DFT results

Li2MoOF5 [Cm]
functional: r²SCAN+U
enthalpy of formation: -2.86 eV atom⁻¹

trigonal Li2HfF6 [P-31m], Li interstitial (Li_i)
functional: r²SCAN with HSE06 band edges
(0/1+) thermodynamic transition level above the valence band edge: 9.02 eV
(0/1+) thermodynamic transition level below the conduction band edge: 0.89 eV

Au(111) on top of SrAgP(0001)
functional: r²SCAN+rVV10 with HSE06 band edges
remark: this method failed a lab check: a barrier's change between two metals on one substrate
n-SBH: 1.01 eV
p-SBH: -0.0716 eV

tetragonal BaCoAl6 [P4/mmm]
functional: r2SCAN
bulk modulus K: 74 GPa

LiPo4Te3 [Pbam], no spin
functional: r²SCAN+rVV10
density: 7.62 g cm⁻³
cohesion energy: 2.55 eV atom⁻¹
total density of states (TDOS) at E_F: 0.311 per eV per atom

tetragonal Cs2MgBr2Cl2 [I4/mmm], temperature: 300
functional: Boltzmann equation in PET-MAD, on a structure that the potential relaxed and DFT didn't
average lattice thermal conductivity at 300 K from the Boltzmann transport equation with a machine-learned potential: 1.02 W/m-K
lattice thermal conductivity along the most conductive direction at 300 K from the Boltzmann transport equation with a machine-learned potential: 1.29 W/m-K
lowest principal lattice thermal conductivity (LTC) at 300 K from a phonon BTE calculation with a machine learning potential (MLP): 0.46 W/m-K
max/min LTC anisotropy at 300 K (MLIP-BTE): 2.79
κ_L,avg (300 K, isotopically pure, BTE, MLIP): 1.02 W/m-K
MLIP-predicted mean relative line width of the phonon modes at 300 K from the Peierls-Boltzmann equation: 6.56 %

tetragonal Pd4Cu3Al [I4/mmm]
functional: r2SCAN
elastic tensor component C11: 288 GPa
elastic tensor component C12: 83.7 GPa
elastic tensor component C13: 156 GPa
elastic tensor component C33: 215 GPa
elastic tensor component C44: 98.4 GPa
elastic tensor component C66: 15.4 GPa

hexagonal Pr(OH)3, conduction-band electrons
functional: r²SCAN + SOC
max. power factor/τ (T = 300 K): 3.1 ×10¹⁰ W/(m K² s)
max. power factor/τ (T = 600 K): 8.3 ×10¹⁰ W/(m K² s)
max. power factor/τ (T = 900 K): 14 ×10¹⁰ W/(m K² s)

MnCo2AuN [P4/mmm]
functional: r2SCAN
density of states at the Fermi level: 0.47 per eV per atom

tetragonal FrCuBr2 [P42/m]
functional: r²SCAN+rVV10 shifted to the HSE06 gap
direct optical absorption onset E_onset at 1 μm⁻¹: 3.68 eV
calculated optical absorption onset relative to E_g: 0.38 eV
direct optical absorption onset E_onset at 10 μm⁻¹: 4.91 eV
absorption coefficient at 589 nm from direct transitions: 0.00 per μm
ideal solar cell efficiency for a 0.5 μm thick absorber with direct absorption only: 1.2 %

monoclinic Rb2K3NaF6 [C2]
functional: PBEsol
enthalpy of formation: -2.62 eV atom⁻¹

trigonal Pd4SbTe6I [P3m1]
functional: r²SCAN+rVV10
bulk modulus K: 44 GPa

orthorhombic SrCaCuSi3 [Fmmm]
functional: r2SCAN
average QTAIM atomic volume of Sr: 18.6 Å3
average QTAIM atomic volume of Ca: 14.6 Å3
average QTAIM atomic volume of Cu: 20.2 Å3
average QTAIM atomic volume of Si: 25.1 Å3

monoclinic HfTaSeTe3 [Pm]
functional: PBEsol
remark: doubtful: it includes the strain energy of another functional's geometry
enthalpy of formation: -0.66 eV atom⁻¹

cubic ZrFePt4 [F-43m]
functional: EAM (force field)
lowest zone-center optical phonon frequency (negative if imaginary): 25.26 1/cm

tetragonal K2C2 [I41/acd]
functional: r2SCAN
E above hull: 164 meV per atom
cohesion energy: 4.10 eV atom⁻¹
density: 1.61 g cm⁻³
measured: density 1.62 g/cm³ (X-ray)

rhombohedral Li2HfI6 [R-3]
functional: r²SCAN+rVV10
5d orbital population per Hf atom (occupied states): 2.6
5p orbital population per I atom (occupied states): 5.4
occupied I 5p band center relative to the valence band maximum: -1.64 eV

TlPdH2F8 [P-1]
functional: r²SCAN+rVV10
magnitude of the Pd spin magnetic moment with spin-orbit coupling: 0.55 Bohr magnetons

monoclinic Mg2SnS3O [Cm], under +3.6% shear between [001] and [010]
functional: PET-OMAD-S (machine-learned potential)
lowest zone-center optical phonon frequency (negative if imaginary): 75.41 1/cm

Rh3In2S2 shandite, neutral S vacancy (V_S), S-rich
functional: r2SCAN
formation energy without structural relaxation: 3.11 eV
change in total magnetization: 0.0 Bohr magnetons

scheelite-type SrCrO4
functional: HSE06
calculated E_g^dir: 3.93 eV
bandgap calculated with spin–orbit coupling (SOC): 3.85 eV
measured: SrCrO4 (monazite-type, P21/c): band gap 2.45 eV (optical absorption)

monoclinic C5H5ClN2 [P21/c]
functional: r²SCAN+rVV10
E above hull: 277 meV per atom
cohesion energy: 4.80 eV atom⁻¹
density: 1.56 g cm⁻³

rhombohedral Pt3Fe4 [R3]
functional: r²SCAN+rVV10
N(E) within ~0.2 eV of E_F: 0.601 states/eV per atom
spin polarization near E_F: -53.80 %
largest atomic spin magnetic moment: 3.143 Bohr magnetons

orthorhombic LaNiB3O7 [Cmme]
functional: r²SCAN+U
bulk modulus K: 208 GPa